Calculated properties

r2SCAN+rVV10 run on TlPt2S3 in P63mc finished: total (electronic + ionic) dielectric constant = 16.3
r2SCAN+rVV10 run on orthorhombic barium digermanide finished: total (electronic + ionic) dielectric constant = 18.6
PBE+D3(BJ) run on orthorhombic beryllium bromide in Ibam, -3% [001] uniaxial strain finished: total (electronic + ionic) dielectric constant = 4.1
r2SCAN+rVV10 run on half-Heusler HfIrSb in F-43m finished: total (electronic + ionic) dielectric constant = 19.8
r2SCAN+rVV10 run on tetragonal KNa2PO4 in I-42m finished: total (electronic + ionic) dielectric constant = 6.0
DFT (PBE) run on CsRbBr2 in P-3m1 finished: total (electronic + ionic) dielectric constant = 6.1
DFT (PBE) run on TaNbAs2O10 in P4mm finished: total (electronic + ionic) dielectric constant = 15.4
PBE+D3(BJ) run on 2H-tin disulfide finished: total (electronic + ionic) dielectric constant = 15.3 [observed: static permittivity 6.2 (along c)]
DFT (r2SCAN) run on Sr3Hf3O6(BO3)2 in P-62m finished: total (electronic + ionic) dielectric constant = 18.9
DFT (r2SCAN) run on behierite (tantalum borate) finished: total (electronic + ionic) dielectric constant = 14.3
r2SCAN+rVV10 run on orthorhombic BaNiO2 (barium nickel oxide) in Cmcm finished: total (electronic + ionic) dielectric constant = 23.4
DFT (PBEsol) run on NaCl-type barium sulfide finished: total (electronic + ionic) dielectric constant = 14.7 [observed: static permittivity 11.3]
DFT (PBEsol) run on hexagonal PbZnS2 (lead zinc sulfide) in P6_3mc (remark: doubtful) finished: total (electronic + ionic) dielectric constant = 11.4
DFT (PBE) run on BaSr3F4Cl4 in I4mm finished: total (electronic + ionic) dielectric constant = 10.5
DFT (PBE) run on zinc-blende ZnSe in F-43m, +3% biaxial strain in the (111) plane (remark: doubtful) finished: total (electronic + ionic) dielectric constant = 11.7 [observed: unstrained ZnSe (F-43m): static permittivity 9.1 (unclamped)]
DFT (PBE) run on Sn3SiC4 in P-43m finished: total (electronic + ionic) dielectric constant = 13.6
DFT (PBEsol) run on zircon-type ScPO4 in I41/amd finished: total (electronic + ionic) dielectric constant = 11.4
DFT (PBE) run on orthorhombic ordered Al0.75In0.25P0.5As0.25Sb0.25 in Pmm2 (remark: doubtful) finished: total (electronic + ionic) dielectric constant = 13.0
DFT (PBEsol) run on tetragonal Li4SO in P4/mmm finished: total (electronic + ionic) dielectric constant = 12.0
r2SCAN+rVV10 run on AgAuBr4 in I4/mcm finished: total (electronic + ionic) dielectric constant = 12.4
r2SCAN+D3(BJ) run on corundum-type indium(III) oxide finished: total (electronic + ionic) dielectric constant = 11.9
DFT (r2SCAN) run on trigonal YCuZnP2 (yttrium copper zinc phosphide) in P3m1 finished: total (electronic + ionic) dielectric constant = 25.0
DFT (PBE) run on tetragonal ordered Rb0.5K0.5Cl in P4/mmm finished: total (electronic + ionic) dielectric constant = 6.2
DFT (r2SCAN) run on monoclinic ordered BeCdSe0.5Te1.5 in C2 finished: total (electronic + ionic) dielectric constant = 10.1
DFT (PBEsol) run on AlH3 in Pnnm, +1% uniaxial strain along [100] finished: total (electronic + ionic) dielectric constant = 9.7
PBE+D3(BJ) run on orthorhombic ordered LaCl1.5I1.5 in Amm2, -0.75% [100] uniaxial strain finished: total (electronic + ionic) dielectric constant = 11.1
hybrid DFT (HSE06) run on K2GeAs2O6 in R-3m finished: total (electronic + ionic) dielectric constant = 11.7
DFT (PBEsol) run on tetragonal ordered KMgSb0.25P0.75 in I4mm finished: total (electronic + ionic) dielectric constant = 12.3
r2SCAN+rVV10 run on orthorhombic Li2HgOCl2 in Cmc2_1 finished: total (electronic + ionic) dielectric constant = 7.0
r2SCAN+rVV10 run on CsBi2ClF6 in Pnnm finished: total (electronic + ionic) dielectric constant = 15.5
DFT (r2SCAN) run on Li2ZrF6 in P21/c finished: total (electronic + ionic) dielectric constant = 9.0
DFT (r2SCAN) run on rhombohedral Ag3AsBr6 in R-3 finished: total (electronic + ionic) dielectric constant = 23.5